Benchmark for almandine (Fe3Al2Si3O12)

Young's modulus
- calculated, PBE0: 231 GPa
- calculated, LDA: 214 GPa
- calculated, GGA-PBEsol: 189 GPa
- calculated, B3LYP: 224 GPa
- calculated, HSEsol: 233 GPa
- calculated, HSE: 230 GPa
- calculated, r2SCAN+U: 245 GPa
- expt.: 241.8 GPa (almandine)

C11
- calculated, LDA: 299 GPa
- calculated, r2SCAN+U: 307 GPa
- calculated, HSE: 303 GPa
- calculated, PBE0: 304 GPa
- calculated, B3LYP: 288 GPa
- calculated, HSEsol: 320 GPa
- calculated, GGA-PBEsol: 278 GPa
- expt.: 304.8 GPa (almandine garnet, single crystal, 293 K, natural garnet)

C44
- calculated, r2SCAN+U: 95 GPa
- calculated, GGA-PBEsol: 66.5 GPa
- calculated, LDA: 79.5 GPa
- calculated, PBE0: 86.4 GPa
- calculated, HSE: 86.3 GPa
- calculated, HSEsol: 84 GPa
- calculated, B3LYP: 85 GPa
- expt.: 94.4 GPa (almandine garnet, single crystal, 293 K, natural garnet)

Lattice constant a
- calculated, optB88-vdW: 11.6 Å
- calculated, r2SCANh: 11.49 Å
- calculated, AM05: 11.5 Å
- calculated, vdW-DF2: 11.8 Å
- calculated, r²SCAN: 11.52 Å
- calculated, HSE: 11.53 Å
- calculated, LDA: 11.36 Å
- calculated, MS2: 11.51 Å
- calculated, optB86b-vdW: 11.55 Å
- calculated, BEEF-vdW: 11.68 Å
- calculated, rVV10: 11.66 Å
- calculated, GGA-PBEsol: 11.48 Å
- calculated, HSEsol: 11.44 Å
- calculated, PBE0: 11.53 Å
- expt.: 11.532 Å (almandite (garnet), 296 K, X-ray diffraction)
- expt.: 11.528 Å (almandine, synthetic end member)
- expt.: 11.526 Å (almandine)
- expt.: 11.52 Å (almandine)

Density
- calculated, r²SCAN: 4.33 g/cm³
- calculated, HSE: 4.32 g/cm³
- calculated, r2SCAN+U: 4.31 g/cm³
- expt.: 4.25 g/cm³ (almandite (garnet), specific gravity of mineral)
- expt.: 4.32 g/cm³ (garnet)

Formation energy
- calculated, HSE: -2.573 eV/atom
- calculated, BLYP: -2.314 eV/atom
- calculated, r²SCAN: -2.558 eV/atom
- calculated, optB88-vdW: -2.459 eV/atom
- calculated, LDA: -2.485 eV/atom
- calculated, r2SCANh: -2.668 eV/atom
- calculated, vdW-DF3-opt2: -2.397 eV/atom
- calculated, r2SCAN+U: -2.712 eV/atom
- calculated, GGA-PBEsol: -2.26 eV/atom
- calculated, r2SCAN0: -2.818 eV/atom
- calculated, LAK: -2.585 eV/atom
- calculated, revPBE: -2.056 eV/atom
- calculated, GGA-PBE: -2.196 eV/atom
- calculated, PBE0: -2.585 eV/atom
- expt.: -5265.5 kJ/mol, or -2.7287 eV/atom (formation enthalpy, almandine, 298.15 K)
- expt.: -5260.6 kJ/mol, or -2.7262 eV/atom (formation enthalpy, almandine, 298 K)
- expt.: -5267 kJ/mol, or -2.7296 eV/atom (formation enthalpy, almandine, 298 K)
- expt.: -5264.7 kJ/mol, or -2.7282 eV/atom (formation enthalpy, almandine, 298 K)

C12
- calculated, LDA: 128 GPa
- calculated, PBE0: 112 GPa
- calculated, HSE: 111 GPa
- calculated, GGA-PBEsol: 117 GPa
- calculated, r2SCAN+U: 114 GPa
- calculated, B3LYP: 104 GPa
- calculated, HSEsol: 120 GPa
- expt.: 112.3 GPa (almandine garnet, single crystal, 293 K, natural garnet)

Bulk modulus
- calculated, PBEsol, Reuss's bound at 300 K, on the crystal relaxed again in that: 164 GPa
- calculated, r2SCAN+U, Reuss's bound at 300 K: 170 GPa
- calculated, HSE: 175 GPa
- calculated, PBE0: 176 GPa
- calculated, PET-OMat, Reuss's bound at 300 K, on a structure that the potential relaxed and DFT didn't: 149 GPa
- calculated, LDA: 185 GPa
- calculated, B3LYP: 165 GPa
- calculated, HSEsol: 187 GPa
- calculated, GGA-PBEsol: 171 GPa
- calculated, r2SCAN+U: 180 GPa
- expt.: 168 GPa (almandite, garnet, 298 K, isothermal, pressure derivative fixed at 5.45, X-ray compression)
- expt.: 169 GPa (garnet, adiabatic)
- expt.: 176 GPa (garnet, 298 K, adiabatic)
- expt.: 174.6 GPa (isothermal)

Poisson's ratio
- calculated, PBE0: 0.281
- calculated, GGA-PBEsol: 0.315
- calculated, HSE: 0.28
- calculated, r2SCAN+U: 0.272
- calculated, LDA: 0.307
- calculated, B3LYP: 0.274
- calculated, HSEsol: 0.292
- expt.: 0.27 (almandine, 298 K, average over crystal directions)

Volume
- calculated, AM05: 9.51 Å³/atom
- calculated, rVV10: 9.9 Å³/atom
- calculated, vdW-DF2: 10.26 Å³/atom
- calculated, r2SCAN+U: 9.59 Å³/atom
- calculated, vdW-DF3-opt2: 9.6 Å³/atom
- calculated, PBEsol, at 300 K with vibrations, on the crystal relaxed again in that: 9.63 Å³/atom
- calculated, rev-vdW-DF2: 9.64 Å³/atom
- calculated, BEEF-vdW: 9.95 Å³/atom
- calculated, HSE: 9.58 Å³/atom
- calculated, GGA-PBEsol: 9.47 Å³/atom
- calculated, LDA: 9.15 Å³/atom
- calculated, r²SCAN: 9.54 Å³/atom
- calculated, GGA-PBE: 9.84 Å³/atom
- calculated, PBE0: 9.57 Å³/atom
- expt.: 9.57 Å³/atom (293 K, diffraction)
- expt.: 9.54 Å³/atom (100 K, diffraction)
- expt.: 9.51 Å³/atom (diffraction)